First-principles data

Task: estimate the PBEsol result for Sc₂O₂S (space group C2/c, #15).
Answer: volume 14 Å³ per atom
When Sc2O2S (P63/mmc) is measured, the volume is 13.43 Å³/atom (diffraction).

Q: What does MS-PBEl give for a neutral In vacancy in MgSc2InN (space group P4/mmm) (30-atom cell)?
A: The density of states within about 0.4 eV of the Fermi energy is 0.367 states/eV per atom.